DFT results

Q: What does DFT (r2SCAN) give for matlockite-type SrClF (P4/nmm)?
A: The net magnetic moment is 0.00 μB per atom.

Q: What does DFT (r2SCAN) give for Mn3C (#182)?
A: The net magnetic moment is 0.00 μB per atom.

Task: estimate the DFT (r2SCAN) result for Pt3Ti2 (#63).
Answer: net magnetic moment 0.00 μB per atom

Task: estimate the SCAN+rVV10 result for Cr2Ru3Rh3Zn4 (Pmmm) (1 + 1 superlattice).
Answer: net magnetic moment 0.36 μB per atom

Q: What does DFT (r2SCAN) give for RuFeY5 (#9)?
A: The net magnetic moment is 0.00 μB per atom.

Task: estimate the DFT (r2SCAN) result for VTa2C3 (#12).
Answer: net magnetic moment 0.00 μB per atom

Q: What does r2SCAN0 give for Rh2Sm (#227) (remark: 4f moments left out)?
A: The net magnetic moment is 0.00 μB per atom.
As measured, it has a saturation moment per atom of 0.11 μB (polycrystal, 2 K, vibrating sample magnetometry at 5 T).

Task: estimate the DFT-LDA result for RuLa2NaO6 (#12) (remark: not the ground state).
Answer: net magnetic moment 0.30 μB per atom

Q: What does DFT (r2SCAN) give for SnRhNiTi (#119)?
A: The net magnetic moment is 0.26 μB per atom.

Task: estimate the r2SCAN+rVV10 result for C26H24Cl2N8NiO10S2 (#2).
Answer: net magnetic moment 0.03 μB per atom

Task: estimate the DFT (r2SCAN) result for Ir2AgO5 (#51) (remark: the magnetic order is undecided).
Answer: net magnetic moment 0.03 μB per atom

Task: estimate the DFT (r2SCAN) result for CdAg2GeSe4 (#82).
Answer: net magnetic moment 0.00 μB per atom

Task: estimate the r2SCAN+rVV10 result for Fe4Ba5S11 (#31).
Answer: net magnetic moment 0.00 μB per atom

Q: What does r2SCAN+rVV10 give for NbFe2Se3 (#11)?
A: The net magnetic moment is 0.81 μB per atom.

Q: What does hybrid DFT (HSE06) give for the (0 1 0) face of Ga3Co6Fe (#11) (8.0 Å film)?
A: The net magnetic moment is 1.37 μB per atom.

Task: estimate the r2SCAN+rVV10 result for IrCr7 (#139) (remark: doubtful).
Answer: net magnetic moment 0.38 μB per atom

Q: What does DFT (PBEsol) give for Na3Mn2AsO6 (C2/m)?
A: The net magnetic moment is 0.00 μB per atom.

Q: What does hybrid DFT (HSE06) give for Ni2CoGaO6 (R3) (+3% biaxial strain in the (0001) plane)?
A: The net magnetic moment is 0.20 μB per atom.

Q: What does DFT (r2SCAN) give for Mg6Pd3Sn (Cmmm)?
A: The net magnetic moment is 0.00 μB per atom.

Q: What does vdW-DF-cx give for GaMn (#63)?
A: The net magnetic moment is 1.23 μB per atom.

Task: estimate the r2SCAN+U+rVV10 result for VAsO4F (#76) (remark: the magnetic order is undecided).
Answer: net magnetic moment 0.00 μB per atom

Q: What does DFT (r2SCAN) give for InPt4Ti3 (#51)?
A: The net magnetic moment is 0.00 μB per atom.

Task: estimate the vdW-DF-C09 result for MnCuNaSe2 (#8).
Answer: net magnetic moment 0.00 μB per atom

Task: estimate the HSEsol result for CaSrSiB2O7 (#35).
Answer: net magnetic moment 0.00 μB per atom